Simulation summary

compound; space group; system; method; mean atomic volume [Å3/atom]; experiment
Nb8Rh; I4/mmm; -; BEEF-vdW; 17.7; -
C13H17BrClNO2; P21; -; r2SCAN+rVV10; 9.7; -
Ti5W4; I4/mmm; -; PET-OMAD-S (machine-learned potential); 15.9; -
C14H28Co3N6O20P4; P-1; -; r2SCAN+rVV10; 9.0; -
TlHgCl3; Pnma; -; DFT (r2SCAN); 28.5; -
delafossite copper indium oxide; R-3m; -; DFT-PBE; 14.2; volume 13.60 Å³/atom (diffraction)
Cd6TiO8; Fm-3m; under an applied pressure of 2 GPa; hybrid DFT (HSE06); 13.3; -
fluorite cerium dioxide; -; -; DFT (r2SCAN); 13.4; volume 13.19 Å³/atom (295 K, diffraction)